Calculated properties

DFT (PBEsol) predicts that Cs<sub>2</sub>Cd<sub>2</sub>SnTe<sub>4</sub> in C2/m, monoclinic has a mean atomic volume of 36.8 Å^3/atom.
r2SCAN meta-GGA predicts that Sr2InAlO5 in Pbcm has a mean atomic volume of 14.2 Å^3/atom.
DFT-LDA predicts that BeZn<sub>4</sub>Te<sub>5</sub> in I-4, tetragonal has a mean atomic volume of 25.5 Å^3/atom.
r²SCAN+rVV10 predicts that HgS in P4<sub>2</sub>/mnm, tetragonal has a mean atomic volume of 26.8 Å^3/atom. In experiments on HgS (F-43m), the volume is 25.05 Å³/atom (diffraction).
DFT (PBEsol) gives RaBaSe<sub>2</sub> in R-3m, rhombohedral a mean atomic volume of 36.7 Å^3/atom.
PET-OMAD-S (machine-learned potential) gives PbScAuSe3 in P21/m (remark: doubtful: it relaxed to a cell whose proportions differ from the given one's by over 8%) a mean atomic volume of 23.4 Å^3/atom.
HSE06 hybrid DFT gives AlMoIrRh in Pmmm, orthorhombic a mean atomic volume of 14.3 Å^3/atom.
PET-OMAD-S (machine-learned potential) gives Ba2PbSn2O7 in I4/mmm (at 10 GPa) a mean atomic volume of 14.1 Å^3/atom.
DFT-LDA predicts that Mg4SSe3 in Pm-3m (at 9 GPa) has a mean atomic volume of 17.1 Å^3/atom.
MACE-MPA-0 (machine-learned potential) predicts that SrInO<sub>3</sub> in Pm-3m, cubic has a mean atomic volume of 15.0 Å^3/atom.
r²SCAN+rVV10 predicts that Al4CO4 in Cmc21 has a mean atomic volume of 12.3 Å^3/atom. Measurements on it find a volume of 12.46 Å³/atom (diffraction).
HSE06 hybrid DFT gives Zr<sub>2</sub>B in R-3m, rhombohedral a mean atomic volume of 16.9 Å^3/atom.
r2SCAN meta-GGA predicts that La<sub>4</sub>Ag<sub>2</sub>GaAl in R-3m, rhombohedral has a mean atomic volume of 27.9 Å^3/atom.
DFT-LDA gives TiPd2Cu in P4/mmm a mean atomic volume of 13.5 Å^3/atom.
r2SCAN meta-GGA gives Hf<sub>3</sub>Zn<sub>3</sub>C in Fd-3m, cubic a mean atomic volume of 15.5 Å^3/atom.
DFT-LDA predicts that H3Se2 in P1 has a mean atomic volume of 14.3 Å^3/atom.
PET-MAD-S 1.6 (machine-learned potential) gives Co<sub>4</sub>ZrTaSi<sub>4</sub> in Cmmm, orthorhombic (+0.8% biaxial strain in the (001) plane) a mean atomic volume of 13.1 Å^3/atom.
r²SCAN+rVV10 predicts that Ba<sub>8</sub>RhPt<sub>2</sub> in C2/m, monoclinic has a mean atomic volume of 46.5 Å^3/atom.
r²SCAN+rVV10 predicts that La4N2Te3 in C2/c has a mean atomic volume of 28.7 Å^3/atom.
r2SCAN meta-GGA predicts that Y<sub>2</sub>BiSbS<sub>6</sub> in Pm, monoclinic has a mean atomic volume of 23.8 Å^3/atom.
HSE06 hybrid DFT predicts that Ru<sub>4</sub>IrPdGe<sub>2</sub> in P-4m2, tetragonal has a mean atomic volume of 13.7 Å^3/atom.
r²SCAN+rVV10 predicts that Sr<sub>2</sub>HgSbP in Cmc2<sub>1</sub>, orthorhombic has a mean atomic volume of 29.6 Å^3/atom.
SevenNet-0 (machine-learned potential) gives RbLiCoSe<sub>2</sub> in I-4m2, tetragonal (remark: not the ground state) a mean atomic volume of 23.8 Å^3/atom.
r2SCAN meta-GGA predicts that SrPdSc<sub>2</sub>O<sub>6</sub> in P6<sub>3</sub>/mcm, hexagonal has a mean atomic volume of 14.9 Å^3/atom.
r²SCAN+rVV10 predicts that Pb<sub>4</sub>MnS<sub>5</sub> in I4, tetragonal has a mean atomic volume of 24.6 Å^3/atom.
r2SCAN meta-GGA predicts that V<sub>2</sub>C in P-3m1, trigonal has a mean atomic volume of 10.8 Å^3/atom. Experimentally, V2C (Pbcn) has a volume of 10.99 Å³/atom (diffraction).
r2SCAN meta-GGA gives AlPd<sub>3</sub> in R-3m, rhombohedral a mean atomic volume of 14.5 Å^3/atom.
WC gives Al<sub>2</sub>BP<sub>2</sub>As in P3m1, trigonal a mean atomic volume of 18.2 Å^3/atom.
r²SCAN+rVV10 gives Rb<sub>3</sub>Ac<sub>3</sub>NpSe<sub>8</sub> in R-3m, rhombohedral a mean atomic volume of 37.2 Å^3/atom.
HSE06 hybrid DFT predicts that KCaI<sub>3</sub> in Cmcm, orthorhombic has a mean atomic volume of 41.4 Å^3/atom.
PET-OMat-S (machine-learned potential) predicts that CsMg<sub>4</sub>P<sub>3</sub> in P4/mmm, tetragonal has a mean atomic volume of 25.6 Å^3/atom.
r2SCAN meta-GGA gives PbHgTi<sub>2</sub>O<sub>6</sub> in R3, rhombohedral a mean atomic volume of 11.9 Å^3/atom.